First-principles data

## Fe₃Sn [No. 223]
r2SCAN meta-GGA results
formation enthalpy: 0.09 eV per atom

## SrMg₂S₃ [No. 164], Sᵢ
r2SCAN with HSE06 band edges results
E_ZPL (electron capture, initial charge +1): 2.99 eV
relaxation energy for electron capture in charge state +1: 0.56 eV
average phonon energy ⟨ħω⟩ for electron trapping at a defect of charge +1: 38 meV
lower bound to the Huang-Rhys S factor for electron capture at a centre in charge state +1: 14.8
classical barrier for nonradiative electron capture in the +1 charge state: 2.64 eV
vertical emission energy for radiative electron capture by the +1 state: 2.43 eV

## MgSO₄ [No. 82]
OFR2 results
mean atomic volume: 16.1 A^3/atom
experiment: MgSO4 (Pnma): volume = 11.30 Å³/atom (4 K, diffraction)

## Y2ScZr [Amm2]
r2SCAN meta-GGA results
bulk modulus B: 47.2 GPa

## Ba2CrH7 [C2/c]
r2SCAN meta-GGA results
formation enthalpy: -0.49 eV per atom

## a-Hf₀.₈Ge₀.₂O₂/Si
r2SCAN meta-GGA results
remark: a learned potential made the glass; this method failed its lab check
density of the dielectric: 7.899 g/cm^3
optical dielectric constant of the insulator: 3.864

## Sr₄ZrN₄ [No. 2], (011̄) surface
r2SCAN meta-GGA results
surface energy γ: 0.89 J m⁻²

## KMgPO4·H2O [Pmn21], holes
r2SCAN with spin–orbit coupling results
remark: The holes are so heavy that they may hop rather than move in bands, which the calculation assumes
peak τ-scaled power factor σS²/τ at 300 K: 9.5 ×10¹⁰ W/(m K² s)
peak τ-scaled power factor σS²/τ at 600 K: 11 ×10¹⁰ W/(m K² s)
peak τ-scaled power factor σS²/τ at 900 K: 12 ×10¹⁰ W/(m K² s)

## 21H-SiC, temperature: 600 K
r2SCAN meta-GGA results
frequency at 50% cumulative lattice thermal conductivity for 100 nm grains: 287 cm-1
frequency at 90% cumulative lattice thermal conductivity for 100 nm grains: 470 cm-1

## Y5Ga4 [C2/m]
optB88-vdW results
average DOS within approximately ±0.4 eV of the Fermi level: 0.834 states/eV per atom

## sulvanite Cu₃NbTe₄, Teᵢ
r2SCAN+rVV10 with HSE06 band edges results
remark: further charges may be stable
ε(+1/0) − Ev: 0.54 eV
Ec − ε(+1/0): 0.99 eV
ε(0/−1) − Ev: 1.41 eV
Ec − ε(0/−1): 0.11 eV

## a-Hf₀.₅₄Y₀.₃₈Al₀.₀₈O₁.₃₀₉N₀.₃₀₇
r2SCAN+rVV10 results
remark: a learned potential made the glass
mass density (ρ): 7.44 g/cm^3

## cubic HgF₂
r2SCAN meta-GGA results
modulus of rigidity: 18.5 GPa
E: 52.5 GPa
ν: 0.42
calculated density: 9.28 g/cm^3
bulk modulus B: 105 GPa
universal elastic anisotropy (AU): 2.5
experiment: bulk modulus = 94.4 GPa (powder, high-pressure X-ray diffraction)

## SrNi₂(AsO₄)₂·2H₂O [No. 12]
r2SCAN+U results
energy above the convex hull: 0.0 meV per atom
calculated density: 4.41 g/cm^3

## Zr₂FeNiSb₂ [No. 160], temperature: 300 K
r2SCAN meta-GGA results
cubic-to-harmonic force ratio in percent at classical thermal displacements: 12
percentage of the inverse lifetime of heat-carrying phonons due to four-phonon collisions: 4
percentage of lattice thermal conductivity from wave-like tunnelling: 1

## KSbF6 [P42/mcm]
r2SCAN meta-GGA results
remark: has imaginary modes
largest ωLO among the polar modes: 687 cm-1

## wolframite-type MgMoO₄ [No. 13], electrons
r2SCAN with spin–orbit coupling results
Seebeck coefficient S at T = 900 K and doping concentration 1e+18 cm⁻³: -768 uV/K
Seebeck coefficient S at T = 900 K and doping concentration 1e+19 cm⁻³: -570 uV/K
Seebeck coefficient S at T = 900 K and doping concentration 1e+20 cm⁻³: -373 uV/K
Seebeck coefficient S at T = 900 K and doping concentration 1e+21 cm⁻³: -189 uV/K

## CsMg₄PAs₂ [No. 123]
HISS results
lowest ω_opt(Γ) (< 0 if imaginary): 38.55 cm-1

## Cu3VTe2S2 [Cmm2]
HSE06 hybrid DFT results
calculated bandgap energy: 1.24 eV

## LiCa₂Os₃ [No. 194], (0001) surface, slab: large
RPBE results
remark: relaxed again to a volume 9% larger than its try's
adsorption energy of atomic nitrogen at the GGA-RPBE level: -0.14 eV

## Ca₂SiB₂O₇ [No. 113], V_Si
r2SCAN with HSE06 band edges results
remark: further charges may be stable
ε(−1/−2) − Ev: 2.69 eV
Ec − ε(−1/−2): 5.03 eV
ε(−2/−3) − Ev: 3.83 eV
Ec − ε(−2/−3): 3.89 eV
ε(−3/−4) − Ev: 3.99 eV
Ec − ε(−3/−4): 3.74 eV

## Au₃Hg₇ [No. 12]
r2SCAN meta-GGA results
formation enthalpy: 0.04 eV per atom

## Y₄AgBiS₈ [No. 160]
r2SCAN+rVV10 and r2SCAN results
mean longitudinal optical phonon energy: 35 meV

## MnPd₂Pt₅ [No. 139]
r2SCAN meta-GGA results
absorptive part ε2 of the interband dielectric function averaged from 800 to 2500 nm: 62